DFT results

crystal & space group & case & theory & remark & result & experimental value \\
\hline
ZnAuMg2 & Fm-3m & - & DFT (r2SCAN) & - & V/N 17.3 Å3/atom & - \\
RuGdC2 & Cmcm & - & DFT (r2SCAN) & - & unscreened plasma frequency 3.98 eV; root mean square (RMS) electron velocity on the Fermi surface 4.12 ×10⁵ m/s; ρ0 × λ 15.1 ×10⁻¹⁶ Ω m²; ωp,min 1.67 eV; plasma frequency along the direction where it is highest 5.13 eV; ρλ product along the best axis 9.31 ×10⁻¹⁶ Ω m² & - \\
Mn2VTiS8 & P-1 & ordered P-1 structure with 67% unlike-atom pairs & hybrid DFT (HSE06) & - & calculated bandgap 0.00 eV & - \\
lanthanum rhodate (LaRhO3) & Pnma & - & GW (G0W0@r2SCAN) & - & calculated bandgap 1.61 eV & band gap = 1.6 eV (perovskite, approximate value) \\
ScCa3Te4 & Cmmm & - & hybrid DFT (HSE06) & - & calculated bandgap 0.00 eV & - \\
AlZnNi2 & Fm-3m & - & DFT (r2SCAN) & - & calculated bandgap 0.00 eV & - \\
Ni13Al4Sb2Si2O28 & C2/m & - & r2SCAN+U & - & energy above the ground-state hull 40 meV per atom; ρ 5.21 g cm⁻³; spin-orbit-corrected formation energy per atom -1.941 eV/atom & - \\
CrVTi & I4mm & - & r2SCAN + spin-orbit coupling & - & orbital moment μL of V for spins parallel to the c axis -0.020 μB; orbital magnetic moment of vanadium with spins along the a axis -0.018 μB & - \\
pyrochlore yttrium hafnate (110) & - & - & DFT (r2SCAN) & - & surface ionization energy 5.83 eV & - \\
AlScSr2Se5 & Cmc21 & - & r2SCAN+rVV10 & - & energy above the ground-state hull 7 meV per atom; atomisation energy per atom 4.74 eV/atom; ρ 4.63 g cm⁻³ & - \\
Hg2PbS3 & P3m1 & - & DFT (PBEsol) & doubtful & orientationally averaged effective hole mass (harmonic average) 0.691 m_e & - \\
AlCuMg & I4mm & - & HSE12s & doubtful: the k-mesh, or the interpolation on it, may be too coarse & DOS within ~0.2 eV of EF 0.266 states/eV per atom; average Fermi velocity 11.17 10⁵ m/s & - \\
Cs2GeSe2S & C2/m & - & r2SCAN+rVV10 & - & stiffness matrix element C44 4.6 GPa; stiffness matrix element C55 9.6 GPa; stiffness matrix element C66 2.4 GPa; stiffness matrix element C15 5.9 GPa; stiffness matrix element C25 -0.8 GPa; stiffness matrix element C35 -2.5 GPa & - \\
Ag2Y2Te3S & Cm & - & r2SCAN and r2SCAN+rVV10 & signs depend on the cell's orientation & r33^el -3.17 pm/V; r11^el 3.25 pm/V; r42^el -0.86 pm/V; r23^el -0.80 pm/V; r31^el -0.71 pm/V; r53^el -0.68 pm/V & - \\
antimony sulfoiodide (SbSI) & Pnma & - & r2SCAN+rVV10 & - & calculated bandgap 1.67 eV & band gap = 1.89 eV (paraelectric orthorhombic Pnma, single crystal, 300 K, optical absorption spectroscopy) \\
Au3Pd & Pmm2 & - & LDA+SOC & doubtful: it includes the strain energy of another functional's geometry & E_form -0.02 eV/atom & Au3Pd (alloy, Fm-3m): formation enthalpy = -32 kJ/mol (298 K, direct reaction calorimetry) \\
Mg2Ge2As3P & C2 & - & DFT (r2SCAN) & - & maximum TSM electromechanical coupling k² 0.3 %; largest effective transverse piezoelectric coefficient of a clamped film 0.11 C/m²; maximum energy harvesting figure of merit 0.1 GPa & - \\
LaTi2Ni2 & I4/mmm & - & DFT (r2SCAN) & - & principal EFG component Vzz at the La site 11.6 ×10²¹ V/m²; EFG asymmetry (La) 0.00; unsigned quadrupole coupling constant (QCC) of La 57.7 MHz; La NQR frequency ν_NQR (highest line) 12.4 MHz; principal EFG component Vzz at the Ti site 4.29 ×10²¹ V/m²; EFG asymmetry (Ti) 0.00 & - \\
RbNi(CO3)2 & C2/c & - & r2SCAN+U & - & C–O nearest-neighbor distance 1.27 Å; Ni–O nearest-neighbor distance 2.00 Å; Rb–O nearest-neighbor distance 2.76 Å & - \\
GaCuPd & C2/m & - & DFT (r2SCAN) & - & density of electronic states at εF 0.32 per eV per atom & - \\
RbErGeBr6 & P312 & - & hybrid DFT (HSE06) & 4f levels left out & calculated bandgap 4.38 eV & - \\
orthorhombic-II hafnium oxide & - & (001) in-plane biaxial strain of -3% & DFT (r2SCAN) & - & unit-cell edge length a 5.353 Å; lattice constant b 3.201 Å; unit-cell edge length c 6.601 Å; ρ 12.36 g cm⁻³; mean NN distance 2.130 Å; minimum first-shell distance around Hf 2.099 Å & unstrained HfO2 (phase not stated): density = 10.2 g/cm³ \\
BaNiPdSn2 & I-4m2 & - & DFT (r2SCAN) & - & unscreened Drude plasma energy 4.48 eV; lowest bare plasma energy over all polarisations 4.04 eV; first (lowest) plasmon energy 11.11 eV; solar energy absorption of an opaque layer 46 %; visible light transmission (VLT) through a 10 nm film 33 %; hyperbolic window width 0.00 eV & - \\
IrAgF7 & Pnma & - & DFT (r2SCAN) & - & energy above the ground-state hull 7 meV per atom; atomisation energy per atom 3.36 eV/atom; ρ 4.96 g cm⁻³; spin-orbit-corrected formation energy per atom -1.584 eV/atom & - \\
YSc3B4O12 & P-1 & T = 300 K & DFT (r2SCAN) & - & phonon frequency at 50% of cumulative κ_lat (grain size 100 nm) 121 1/cm; phonon frequency at 90% of cumulative κ_lat (grain size 100 nm) 267 1/cm & - \\
Ni8La2As & Amm2 & - & DFT (r2SCAN) & - & La 5d contribution to N(EF) in states per eV per La atom 0.33; La 4f contribution to N(EF) in states per eV per La atom 0.044; Ni 3d contribution to N(EF) in states per eV per Ni atom 0.69; As 4s contribution to N(EF) in states per eV per As atom 0.033; As 4p contribution to N(EF) in states per eV per As atom 0.29 & - \\
seifertite (SiO2) & Pbcn & - & DFT (r2SCAN) & - & ρ 4.35 g cm⁻³; energy above the lowest-energy combination of other phases 201 meV per atom; atomisation energy per atom 6.27 eV/atom & density = 4.3 g/cm³ (seifertite); SiO2 (phase not stated): cohesive energy = 1861.3 kJ/mol, or 6.4305 eV per atom (atomization enthalpy from thermochemical formation enthalpies) \\
Rh4MgCa2Sb3 & P-4m2 & - & DFT (r2SCAN) & - & E_form -0.76 eV/atom & - \\
GaVO4 & C2/m & interstitial V & r2SCAN with HSE06 band edges & further charges may be stable & charge-state transition level (0/+1) referenced to the VBM 2.84 eV; charge-state transition level (0/+1) under the CBM 0.87 eV & - \\
CuDy3GeSe7 & P63 & Sb incorporated on the Ge sublattice & r2SCAN with HSE06 band edges & - & ZPL (h⁺ capture at q = 0) 1.14 eV; relaxation energy E_rel (hole capture, initial charge 0) 0.30 eV; mean phonon energy of the q → q + 1 hole-capture transition with q = 0 18 meV; HR factor S, lower limit (h⁺ capture, charge state 0) 16.7; classical barrier height Eb for nonradiative h⁺ capture at q = 0 0.59 eV; Eem (radiative h⁺ capture, initial charge 0) 0.84 eV & - \\
Nb0.75V2.25B4 & Immm & random mixed crystal & DFT (r2SCAN) & - & E_form -0.82 eV/atom & - \\
Au2RhY8 & C2/m & - & DFT (r2SCAN) & - & principal EFG component Vzz at the Rh site -4.51 ×10²¹ V/m²; EFG asymmetry (Rh) 0.39 & - \\